Simulation summary

1. K₆Si₂OS₆ (space group P2₁/c): r2SCAN+rVV10 single-crystal elastic constant C46 1.4 GPa
2. Rb₆(AsF₆)F₆ (space group R3̄): r2SCAN formation energy per atom -2.58 eV per atom
3. La₃Pd₅Si (space group Imma): r2SCAN optical absorption per unit volume of a small spherical particle in water between 400 and 700 nm 17 μm²/μm³, optical absorption per unit volume of a small spherical particle in water between 700 and 1350 nm 5.9 μm²/μm³
4. calcium peroxide (001)/lead chlorofluoride (001) junction: r2SCAN+rVV10 work of separation 0.29 J m⁻², minimum interfacial distance 2.84 Å, potential step due to the interface dipole -0.17 eV
5. BaY₂Ag₃ (space group P4/mmm): r2SCAN ρλ figure of merit for c-axis transport 34.32 10⁻¹⁶ Ω m²
6. Ni₆CuGa₅ (space group Cmmm): r2SCAN shear modulus of elasticity 39.8 GPa, Young's modulus 111 GPa, Poisson's ratio σ 0.40, D_calc 9.01 g cm⁻³, bulk modulus B 176 GPa, universal elastic anisotropy index 22
7. InNbO4 (space group P2/c), +0.5% uniaxial strain along [010]: G0W0+BSE lowest direct exciton binding energy 0.540 eV, excitation energy of the lowest-lying bright excitonic state 4.867 eV, 589 nm reflectivity 15.13 %, index of refraction n for 589 nm light 2.273
8. PdSiSb (space group P2₁/c): r2SCAN Vzz(Sb) 9.69 ×10²¹ V/m², antimony electric field gradient (EFG) asymmetry parameter 0.53, abs(CQ) for Sb 127 MHz, highest zero-field quadrupole resonance frequency of the Sb nuclei 36.4 MHz
9. Np₃PuO₈ (space group Pm3̄m): r2SCAN distance to the convex hull 7 meV per atom, E_coh 6.91 eV per atom, D_calc 11.29 g cm⁻³, heat of formation with spin-orbit effects included -3.653 eV per atom
10. HfPdAuIn (space group Imm2): r2SCAN average DOS within approximately ±0.4 eV of the Fermi level 0.395 states/eV per atom, frequency of the highest optical mode at Γ in the computed cell 154.1 cm⁻¹
11. NaLi3Mg4Sb4O16 (space group I-42d): a hybrid's calculation of manganese's light (HSE06 ΔSCF on r2SCAN+U's structure, scaled to measurement) Mn²⁺ emission energy 1.42 eV
12. Hf₅MoN₆ (space group C2/m): r2SCAN shear modulus of elasticity 148 GPa, Young's modulus 379 GPa, Poisson's ratio σ 0.28, D_calc 13 g cm⁻³, bulk modulus B 284 GPa, universal elastic anisotropy index 0.87
13. ScAlN₂ (110) [wurtzite (10-10)]/cadmium oxide (100) junction, lattice match 2: r2SCAN+rVV10 work of separation 1.78 J m⁻², minimum interfacial distance 1.83 Å, potential step due to the interface dipole 0.446 eV
14. MgV₄S₈ (space group F4̄3m), (001) slab, 4.9 Å film: LDA (remark: doubtful: it includes the strain energy of another functional's geometry) surface formation energy 0.59 J m⁻²
15. Mo₄Cr₂Ge₃C₃ (space group C2/c): r2SCAN formation energy per atom -0.05 eV per atom
16. ZnNiMnO₄ (space group P4₁22): HSE06 calculated lowest direct bandgap 2.90 eV
17. Cs₃ZrF₇ (space group Cm): HSE06 calculated band-gap energy 7.65 eV
18. AmAs (space group Fm3̄m): HSE06 net spin moment 3.02 μ_B/atom
19. CaPdPb₂ (space group Cmcm): r2SCAN mean atomic volume 25.2 Å^3/atom
20. Al₅P₃Se₃ (space group Pmm2): r2SCAN maximum thickness-shear electromechanical coupling coefficient k² 1.3 %, largest effective e31 of a substrate-clamped film 0.18 C/m², (e31,f²/ε)_max 0.41 GPa
21. NaSrTbCl6 (space group P-31c): r2SCAN+rVV10 abs(CQ) for Sr 5.08 MHz, highest zero-field quadrupole resonance frequency of the Sr nuclei 0.847 MHz, Vzz(Cl) 4.12 ×10²¹ V/m², chlorine electric field gradient (EFG) asymmetry parameter 0.81, abs(CQ) for Cl 8.15 MHz, highest zero-field quadrupole resonance frequency of the Cl nuclei 4.50 MHz
22. Mg2CoNpO6 (space group R3): r2SCAN+U calculated band-gap energy 2.14 eV
23. Se₂S₇ (space group P3₁), As dopant on a Se site (AsSe): r2SCAN+rVV10, against HSE06's band edges donor ionization energy ΔED from the conduction band edge 2.30 eV, defect acceptor level above the valence band edge 1.83 eV, trap depth of the deepest defect level, relative to the nearest band edge 1.15 eV, acceptor-related emission peak energy 1.66 eV, classical capture barrier 4.04 eV
24. orthorhombic perovskite CaRuO₃, at 600 K: r2SCAN cubic anharmonic force as a percentage of the harmonic force at classical thermal displacements 24, percentage contribution of four-phonon processes to the scattering of heat-carrying phonons 14, percentage of κ_lat carried by phonon coherences 15